Calculated properties

According to r2SCAN meta-GGA, Mg4CaO5 (space group No. 12) has an E_form of -3.0 eV per atom.
In experiments on unstrained BeTe (zincblende, F-43m), the density is 5.09 g/cm³ (calculated density). At the DFT (PBEsol) level, BeTe (space group F-43m) (-0.8% biaxial strain in the (001) plane) shows a density of 5.197 g/cm^3, a mean nearest-neighbour (NN) spacing of 2.420 Å, a shortest Te–X distance (X in the first shell) of 2.420 Å, a d_max from Te to its first coordination shell of 2.420 Å and a lattice strain Δd/d_0 of the (001) planes of 0.638 %.
At the r2SCAN meta-GGA level, interstitial H in Al3La2Ge4 (space group No. 64) shows a binding energy of an extra hydrogen atom to the host lattice of -0.54 eV, a change in cell volume induced by one extra hydrogen atom of 3.5 Å3 and a change in total cell magnetisation on addition of one hydrogen atom of 0.00 μ_B.
According to r2SCAN+rVV10, PdCs2As2 (space group No. 63) has an E_form of -0.4 eV per atom.
According to r2SCAN+U, Pd5Mn2O12 (space group No. 10) has a density of 5.65 g/cm^3 and a ΔE vs. competing phases of 135 meV/atom.
At the r2SCAN meta-GGA level, MnAs2 (space group No. 14) shows a density of 6.07 g/cm^3, a ΔE vs. competing phases of 43 meV/atom, an atomisation energy per atom of 3.24 eV per atom and a DOS at E_F of 0.18 per eV per atom.
At the DFT (PBEsol) level, Eu3PI3 (space group P21/m) shows a Hubbard-I promotion energy of an f electron into empty conduction states of 1.6 eV.
According to r2SCAN meta-GGA, NaMg4As3O12 (space group No. 122) (remark: without LO-TO splitting) has a highest phonon wavenumber at q = 0 (without LO–TO splitting) of 881 1/cm.
As measured, BaZrO3 (Pm-3m) has a band gap of 5.0 eV (perovskite, powder, optical spectroscopy). According to HSE06 hybrid DFT, cubic BaZrO3 (space group Pm-3m) has a theoretical energy band gap of 4.7 eV.
At the DFT (PBE) level, B1 BaS (-0.75% biaxial strain in the (111) plane) shows a direction-averaged hole mass m_h (harmonic mean) of 0.531 m0, a strain energy of 0.882 meV/atom and a mean in-plane stress σ_∥ (positive = tensile) of -0.557 GPa.
According to a learned potential, quasi-harmonic to first order, on a structure that the potential relaxed and DFT didn't, V8O (space group No. 136) has an average linear thermal expansion coefficient at room temperature (machine-learning potential) of 7.2 ppm/°C, a mean α_L (ML potential, 300–1000 K) of 8.0 ppm/°C, a Grüneisen γ (300 K, ML potential) of 1.40, a thermal pressure coefficient at room temperature from a machine-learning potential of 3.96 MPa/K, a lattice thermal expansion coefficient (1/a)(da/dT) at room temperature with an ML potential of 8.4 ppm/°C and a linear thermal expansivity parallel to b at room temperature (machine-learned force field) of 8.4 ppm/°C.
At the HSE06 hybrid DFT level, Cu3I2Cl (space group No. 44) shows a theoretical energy band gap of 2.5 eV.
At the HSE06 hybrid DFT level, AgLiC2 (space group No. 187) shows a theoretical minimum vertical gap between the valence and conduction bands of 3.31 eV.
According to r2SCAN meta-GGA, W2Ta (space group No. 139) has a minimum optical phonon frequency ω_min at the Γ point (imaginary modes negative) of 162.1 1/cm.
According to HSE06@PBE, rhombohedral NbKO3 (space group No. 160) (-2.4% uniaxial strain along [11-20]) has a theoretical smallest direct gap of 4.620 eV.
According to PET-OMAD-S (machine-learned potential), L12 Al3Li has a G_Hill of 41.89 GPa, a VRH-averaged elastic modulus E of 101.8 GPa, an elastic constant C11 of 113.9 GPa, an elastic constant C12 of 32.53 GPa, an elastic constant C44 of 42.73 GPa and a Poisson's ratio (Hill) of 0.215.